First-principles data

r²SCAN gives NbLuSr₂O₆ double perovskite a Pugh ratio (K/G) of 1.83, a longitudinal sound velocity v_L of 6.39 km/s, a transverse elastic wave velocity v_t of 3.59 km/s, a mean sound velocity v_m of 4.00 km/s, a θ_Debye of 497 K and a κ_ph,min of 1.3 W/(m·K).

r2SCAN+rVV10 predicts that Eu4OBr6 (P63mc) has a Pugh ratio (K/G) of 2.42, a longitudinal sound velocity v_L of 3.13 km/s, a transverse elastic wave velocity v_t of 1.61 km/s, a mean sound velocity v_m of 1.81 km/s, a θ_Debye of 178 K and a κ_ph,min of 0.39 W/(m·K).

r²SCAN gives Al₄CuIrSc₂ (Amm2) (remark: metallic, and in good metals electrons carry most of the heat) a Pugh ratio (K/G) of 1.69, a longitudinal sound velocity v_L of 6.08 km/s, a transverse elastic wave velocity v_t of 3.50 km/s, a mean sound velocity v_m of 3.89 km/s, a θ_Debye of 452 K and a κ_ph,min of 1.1 W/(m·K).

r2SCAN+rVV10 predicts that Y2MgTe4 (Fd-3m) has a Pugh ratio (K/G) of 3.08, a longitudinal sound velocity v_L of 3.63 km/s, a transverse elastic wave velocity v_t of 1.73 km/s, a mean sound velocity v_m of 1.94 km/s, a θ_Debye of 177 K and a κ_ph,min of 0.37 W/(m·K).

r²SCAN predicts that Sn₃Pt₂NiY₃ (P6̄2m) (remark: metallic, and in good metals electrons carry most of the heat) has a Pugh ratio (K/G) of 1.90, a longitudinal sound velocity v_L of 4.50 km/s, a transverse elastic wave velocity v_t of 2.50 km/s, a mean sound velocity v_m of 2.79 km/s, a θ_Debye of 301 K and a κ_ph,min of 0.70 W/(m·K).

r²SCAN gives OsHoB₄ (Pbam) (remark: metallic, and in good metals electrons carry most of the heat) a Pugh ratio (K/G) of 1.27, a longitudinal sound velocity v_L of 6.84 km/s, a transverse elastic wave velocity v_t of 4.24 km/s, a mean sound velocity v_m of 4.68 km/s, a θ_Debye of 644 K and a κ_ph,min of 1.8 W/(m·K).

r²SCAN predicts that FeCrV₆ (Cmmm) (remark: metallic, and in good metals electrons carry most of the heat) has a Pugh ratio (K/G) of 2.27, a longitudinal sound velocity v_L of 6.19 km/s, a transverse elastic wave velocity v_t of 3.26 km/s, a mean sound velocity v_m of 3.65 km/s, a θ_Debye of 465 K and a κ_ph,min of 1.3 W/(m·K).

r²SCAN predicts that SrPdSi2 (Cmcm) (remark: metallic, and in good metals electrons carry most of the heat) has a Pugh ratio (K/G) of 2.11, a longitudinal sound velocity v_L of 5.19 km/s, a transverse elastic wave velocity v_t of 2.79 km/s, a mean sound velocity v_m of 3.12 km/s, a θ_Debye of 342 K and a κ_ph,min of 0.81 W/(m·K).

r2SCAN+rVV10 predicts that CrGeTe3 (R-3) has a Pugh ratio (K/G) of 1.61, a longitudinal sound velocity v_L of 3.06 km/s, a transverse elastic wave velocity v_t of 1.78 km/s, a mean sound velocity v_m of 1.98 km/s, a θ_Debye of 193 K and a κ_ph,min of 0.40 W/(m·K). Measurements on it find a longitudinal speed of sound of 3.206 km/s (polycrystal), a transverse speed of sound of 1.783 km/s (polycrystal), a mean speed of sound of 1.693 km/s (polycrystal, Debye average of longitudinal and transverse speeds) and a Debye temperature of 198 K (layered rhombohedral, single crystal, calorimetric, specific heat).

r2SCAN+rVV10 predicts that Ba2PtSe (R-3m) has a Pugh ratio (K/G) of 1.94, a longitudinal sound velocity v_L of 3.23 km/s, a transverse elastic wave velocity v_t of 1.79 km/s, a mean sound velocity v_m of 1.99 km/s, a θ_Debye of 183 K and a κ_ph,min of 0.36 W/(m·K).

r²SCAN predicts that Al₂SrGe₂ (P3̄m1) (remark: metallic, and in good metals electrons carry most of the heat) has a Pugh ratio (K/G) of 1.35, a longitudinal sound velocity v_L of 5.43 km/s, a transverse elastic wave velocity v_t of 3.32 km/s, a mean sound velocity v_m of 3.66 km/s, a θ_Debye of 383 K and a κ_ph,min of 0.83 W/(m·K).

r²SCAN predicts that IrRuCaC₂ (I4̄m2) (remark: metallic, and in good metals electrons carry most of the heat) has a Pugh ratio (K/G) of 2.73, a longitudinal sound velocity v_L of 4.81 km/s, a transverse elastic wave velocity v_t of 2.38 km/s, a mean sound velocity v_m of 2.68 km/s, a θ_Debye of 329 K and a κ_ph,min of 0.91 W/(m·K).

r²SCAN gives IrMoTaHf (F4̄3m) (remark: metallic, and in good metals electrons carry most of the heat) a Pugh ratio (K/G) of 2.03, a longitudinal sound velocity v_L of 4.96 km/s, a transverse elastic wave velocity v_t of 2.71 km/s, a mean sound velocity v_m of 3.02 km/s, a θ_Debye of 351 K and a κ_ph,min of 0.88 W/(m·K).

r2SCAN+U gives CoMnSc2O6 (P21/c) a Pugh ratio (K/G) of 2.24, a longitudinal sound velocity v_L of 7.79 km/s, a transverse elastic wave velocity v_t of 4.12 km/s, a mean sound velocity v_m of 4.61 km/s, a θ_Debye of 636 K and a κ_ph,min of 1.9 W/(m·K).

r2SCAN+rVV10 gives BiAuLa (R3̄m) (remark: metallic, and in good metals electrons carry most of the heat) a Pugh ratio (K/G) of 3.03, a longitudinal sound velocity v_L of 3.04 km/s, a transverse elastic wave velocity v_t of 1.45 km/s, a mean sound velocity v_m of 1.63 km/s, a θ_Debye of 158 K and a κ_ph,min of 0.35 W/(m·K).

r2SCAN+rVV10 predicts that C9H14N4O (P-1) has a Pugh ratio (K/G) of 1.92, a longitudinal sound velocity v_L of 4.09 km/s, a transverse elastic wave velocity v_t of 2.27 km/s, a mean sound velocity v_m of 2.53 km/s, a θ_Debye of 377 K and a κ_ph,min of 1.2 W/(m·K).

r2SCAN+rVV10 gives C₄H₄CuN₃O₃ (Pnma) a Pugh ratio (K/G) of 1.93, a longitudinal sound velocity v_L of 4.28 km/s, a transverse elastic wave velocity v_t of 2.37 km/s, a mean sound velocity v_m of 2.64 km/s, a θ_Debye of 365 K and a κ_ph,min of 1.1 W/(m·K).

r²SCAN gives Cu₂GeSe₂S (Imm2) a Pugh ratio (K/G) of 2.39, a longitudinal sound velocity v_L of 4.59 km/s, a transverse elastic wave velocity v_t of 2.38 km/s, a mean sound velocity v_m of 2.66 km/s, a θ_Debye of 290 K and a κ_ph,min of 0.70 W/(m·K).

r²SCAN gives TiMo4Al (C2/m) (remark: metallic, and in good metals electrons carry most of the heat) a Pugh ratio (K/G) of 2.51, a longitudinal sound velocity v_L of 6.06 km/s, a transverse elastic wave velocity v_t of 3.09 km/s, a mean sound velocity v_m of 3.46 km/s, a θ_Debye of 413 K and a κ_ph,min of 1.1 W/(m·K).

r2SCAN+rVV10 gives CrSnSe4 (C2/m) (remark: metallic, and in good metals electrons carry most of the heat) a Pugh ratio (K/G) of 2.73, a longitudinal sound velocity v_L of 3.26 km/s, a transverse elastic wave velocity v_t of 1.62 km/s, a mean sound velocity v_m of 1.81 km/s, a θ_Debye of 189 K and a κ_ph,min of 0.44 W/(m·K).

r²SCAN gives Y4PdAg3 (Pmm2) (remark: metallic, and in good metals electrons carry most of the heat) a Pugh ratio (K/G) of 4.63, a longitudinal sound velocity v_L of 3.70 km/s, a transverse elastic wave velocity v_t of 1.52 km/s, a mean sound velocity v_m of 1.72 km/s, a θ_Debye of 177 K and a κ_ph,min of 0.45 W/(m·K).

r²SCAN gives Pd₄YCa₃ (P4/mmm) (remark: metallic, and in good metals electrons carry most of the heat) a Pugh ratio (K/G) of 2.31, a longitudinal sound velocity v_L of 4.10 km/s, a transverse elastic wave velocity v_t of 2.15 km/s, a mean sound velocity v_m of 2.40 km/s, a θ_Debye of 256 K and a κ_ph,min of 0.60 W/(m·K).

r²SCAN gives Bi₂La₄O₉ (P1) a Pugh ratio (K/G) of 2.39, a longitudinal sound velocity v_L of 3.79 km/s, a transverse elastic wave velocity v_t of 1.96 km/s, a mean sound velocity v_m of 2.20 km/s, a θ_Debye of 242 K and a κ_ph,min of 0.58 W/(m·K).

r2SCAN+rVV10 gives La4SbAs2Se (P2/m) (remark: metallic, and in good metals electrons carry most of the heat) a Pugh ratio (K/G) of 1.70, a longitudinal sound velocity v_L of 4.45 km/s, a transverse elastic wave velocity v_t of 2.55 km/s, a mean sound velocity v_m of 2.84 km/s, a θ_Debye of 271 K and a κ_ph,min of 0.55 W/(m·K).

r²SCAN gives GaZn₂Pd₄Ge (P4/mmm) (remark: metallic, and in good metals electrons carry most of the heat) a Pugh ratio (K/G) of 4.94, a longitudinal sound velocity v_L of 4.43 km/s, a transverse elastic wave velocity v_t of 1.77 km/s, a mean sound velocity v_m of 2.00 km/s, a θ_Debye of 245 K and a κ_ph,min of 0.75 W/(m·K).